Calculated properties

Task: estimate the DFT-HSE06 result for LiScWMo₂O₈ [Cmc2₁].
Answer: calculated least direct gap 2.44 eV, calculated band gap with spin-orbit coupling 2.43 eV, density 6.43 g/cm³ and energy above competing phases 1 meV/atom

Q: What does B1WC give for ScZrTaO6 [P42nm] (-1.2% biaxial strain in the (001) plane)?
A: The calculated smallest direct gap is 4.904 eV.

Q: What does DFT-PBEsol give for GePbSi₃C₄Sn [P1] (remark: doubtful)?
A: The mean electronic relative permittivity is 12.58 and the long-wavelength refractive index (mean over directions) is 3.547.

Task: estimate the DFT-r2SCAN result for the amorphous SiO₂/largely crystalline HfO₂ stack with an Ta–Sc oxide layer, 75% Ta and 25% Sc (remark: a learned potential made the glass).
Answer: threshold shift -0.075 V, added thickness 2.997 Å and energy per cation from its crystalline oxide 0.179 eV

Measurements on unstrained Ta2O5 (Amm2) find a band gap of 4.0 eV (powder, diffuse reflectance).
Q: What does DFT-HSE06 give for Ta₂O₅ [Pmmn] (+3% [010] uniaxial strain)?
A: The calculated smallest direct gap is 4.337 eV.

Q: What does r2SCAN+rVV10 give for Sr3LaSe4 [Cmmm]?
A: The elastic constant (C11) is 93.7 GPa, the elastic constant (C12) is 15.2 GPa, the elastic constant (C13) is 51.3 GPa, the elastic constant (C22) is 129 GPa, the elastic constant (C23) is 15.1 GPa and the elastic constant (C33) is 94.5 GPa.

Task: estimate the r2SCAN+U+rVV10 result for Fr₃CoO₃ [P2₁/m].
Answer: energy of formation -1.35 eV per atom

Q: What does DFT-r2SCAN give for Ti8O13 [C2/m] (remark: the magnetic order is undecided)?
A: The net moment is 0.06 μB per atom.

Task: estimate the DFT-r2SCAN result for Ni2RhPtSi2 [P4mm].
Answer: interband ε2 (3 eV) 15 and interband ε2 (5 eV) 10

Task: estimate the r2SCAN with HSE06 band edges result for Sn_In in pyrochlore In₂Ge₂O₇ (at the defect's most favorable μ limit) (remark: further charges may be stable).
Answer: formation energy with Fermi level at valence band top (charge +1) -2.03 eV and formation energy with Fermi level at valence band top (charge -1) 4.89 eV

Task: estimate the r2SCAN+rVV10 result for XeIF₇(001) (I4/m)/CaO(100) (Fm3̄m).
Answer: work of separation 0.156 J/m², shortest distance across 2.66 Å and interface dipole 1.97 eV

Q: What does DFT (LDA) give for ScHfZnIn [P4mm]?
A: The density of states within about 0.2 eV of the Fermi level is 0.756 states/eV per atom and the mean Fermi velocity is 2.445 10⁵ m/s.

Task: estimate the PET-OMat-S (machine-learned potential) result for La₄N₂S₂Se [C2/m] (remark: without LO-TO splitting).
Answer: top optical phonon 540 cm⁻¹

Q: What does r2SCAN+rVV10 give for Os(0001) (P6₃/mmc)/Mg(0001) (P6₃/mmc)?
A: The work of separation is 3.09 J/m², the shortest distance across is 2.63 Å and the contact potential is 1.60 eV.

Task: estimate the DFT-r2SCAN result for Mo6Co7 [R-3m] (at 300 K).
Answer: cubic forces at classical thermal displacements percent of harmonic 12, four phonon percent of heat carrying phonons scattering 6 and tunnelling percent of conductivity 2

Task: estimate the DFT-r2SCAN result for LaBiS [P4/nmm].
Answer: resistivity at 300 K 15.0 μΩ cm

Q: What does DFT-r2SCAN give for Cu₃FeS₄ [I4̄2m]?
A: The volume is 17.6 Å³ per atom.

Q: What does DFT-r2SCAN give for the 119Sn Mössbauer spectrum of Hf₂TaSn [P4/mmm]?
A: The isomer shift against CaSnO3 or SnO2 (Sn) is 1.60 mm/s, the quadrupole splitting (Sn) is 0.13 mm/s, the field gradient Vzz (Sn) is -1.52 ×10²¹ V/m² and the field gradient's asymmetry (Sn) is 0.00.

Q: What does DFT-r2SCAN give for BaRu₂Ga₉ [P6/mmm]?
A: The volume is 19.0 Å³ per atom.

Task: estimate the DFT-PBEsol result for Yb₄Bi₂O [I4/mmm].
Answer: hole mass (harmonic mean over directions) 0.123 m_e

Q: What does DFT-HSE06 give for KCd₄Sb₃ [P4/mmm] (remark: without LO-TO splitting)?
A: The top optical phonon is 151 cm⁻¹.

Q: What does r2SCAN with HSE06 band edges give for Va_Be in wurtzite BeSe [P6₃mc] (at the defect's most favorable μ limit) (remark: further charges may be stable)?
A: The formation energy with Fermi level in mid gap is -0.03 eV.

Q: What does r2SCAN+rVV10 give for Tl3YPu2Se6 [C2/m]?
A: The energy above hull is 0.0 meV/atom, the cohesive energy is 4.38 eV/atom, the density is 7.82 g/cm³ and the formation energy with spin-orbit coupling is -1.416 eV/atom.

Task: estimate the DFT-r2SCAN result for the (111) surface of Fe3Co2B3 [I-42m].
Answer: surface energy 2.61 J/m²

Task: estimate the DFT-r2SCAN result for HfNiRhCu [Pmmm].
Answer: bulk modulus 195 GPa

Q: What does DFT-r2SCAN give for Pb₃Zn₂Te₅ [I4̄m2]?
A: The lowest optical phonon at the zone centre (negative if imaginary) is -26.26 cm⁻¹.

Task: estimate the PET-MAD-S 1.6 (machine-learned potential) result for Ba₃Sn₅ [Cmcm] ((001) in-plane biaxial strain of +1%).
Answer: energy relative to the unstrained cell 1.294 meV/atom and mean in-plane stress, positive in tension 0.565 GPa

Q: What does DFT-r2SCAN give for Na₁₅Pb₄ [I4̄3d]?
A: The states at the Fermi level is 0.45 per eV per atom.

Q: What does r2SCAN+rVV10 give for amorphous yttrium silicon oxide (Y₀.₅₉Si₀.₄₁O₁.₇₀₅) (remark: a learned potential made the glass; this method failed its lab check; its conductivities tend to be low)?
A: The Allen-Feldman thermal conductivity at 300 K is 0.769 W/(m K) and the thermal diffusivity at 300 K is 0.349 mm²/s.

Q: What does DFT-r2SCAN give for Mg2Ir3Al9 [Cmcm]?
A: The states at the Fermi level is 0.31 per eV per atom.

Q: What does DFT-r2SCAN give for Ni₅AuSe₈ [F4̄3m]?
A: The shear modulus is 25.3 GPa, the Young's modulus is 69.1 GPa, the Poisson ratio is 0.36, the density is 7.11 g/cm³, the hydrostatic bulk modulus is 84.9 GPa and the universal anisotropy index is 0.20.

Q: What does r2SCAN+rVV10 give for HfRu(110) (Pm3̄m)/GaSe(0001) (P6̄m2) (remark: this method failed a lab check: work of separation)?
A: The work of separation is 1.08 J/m².